Simulation summary

With SCAN0, we obtain for PbTlGeO3F (P-6m2) (at 15 GPa) a theoretical smallest valence-to-conduction band gap at the same k-point of 4.473 eV.

Calculations on BaPdIn4 (Pmma) with r2SCAN meta-GGA yield a Ba 5p orbital occupancy per atom of 5.9, a centroid of the occupied Ba 5p PDOS (E_F = 0) of -14.16 eV, a Pd 4d orbital occupancy per atom of 9.3, a centroid of the occupied Pd 4d PDOS (E_F = 0) of -3.55 eV, an In 5s orbital occupancy per atom of 1.2 and a centroid of the occupied In 5s PDOS (E_F = 0) of -5.36 eV.

Calculations on PtPdSi2 (P21/m) with r2SCAN meta-GGA yield a minimum Pd–Si interatomic distance of 2.42 Å and a minimum Pt–Si interatomic distance of 2.43 Å.

Experimentally, unstrained Mn2AlB2 (Cmmm) has an ordered moment of 0.71 μB (for Mn, at 1.6 K, by neutron diffraction). Calculations on Mn2AlB2 MAB phase (Cmmm) (+2.4% biaxial strain in the (001) plane, other dimensions held) with r2SCAN meta-GGA yield a DOS near E_F (about ±0.2 eV) of 0.748 states/eV per atom, a spin polarization near the Fermi level of -43.07 %, a largest on-site spin moment of 2.232 μ_B, a strain energy of 33.83 meV/atom and a ⟨σ_∥⟩ (tension positive) of -2.587 GPa.

Calculations on Ni2PdO4 (Cmmm) (at 300 K) with r2SCAN+U yield an a-axis phonon thermal conductivity κ_ph of 12 W/m-K, a lattice thermal conductivity κ_l in the b direction of 12 W/m-K and a κ_lat (c axis) of 28 W/m-K.

With r2SCAN meta-GGA, we obtain for Pt4Ho5 (101) (Pnma) a vacuum work function of 3.37 eV.

Calculations on Ag2CdSiSeTe3 (Cm) (-3.6% biaxial strain in the (100) plane) with HSE06 hybrid DFT yield an average volume per atom of 28.9 Å³ per atom.

Calculations on BaSrAu2P2 (Pmm2) (2 + 2 superlattice) with HSE06 hybrid DFT yield a theoretical band gap of 0.00 eV.

Calculations on C8H16N4S2 (C2/c) with r2SCAN+rVV10 yield an average volume per atom of 9.0 Å³ per atom.

With r2SCAN meta-GGA, we obtain for InRuTi2 (P4/mmm) an ε_2 at 3 eV excluding the intraband (Drude) term of 18 and an ε_2 at 5 eV excluding the intraband (Drude) term of 16.

With r2SCAN+rVV10, we obtain for HfGeTe3 (Pnma) a magnitude of the Ge quadrupole coupling constant of 14.5 MHz and a highest NQR transition frequency for Ge of 2.31 MHz.

Calculations on AuCa2 (Pnma) with r2SCAN meta-GGA yield a σ_abs/V for a small spherical nanoparticle in water at λ = 400–700 nm of 52 μm²/μm³ and a σ_abs/V for a small spherical nanoparticle in water at λ = 700–1350 nm of 6.1 μm²/μm³.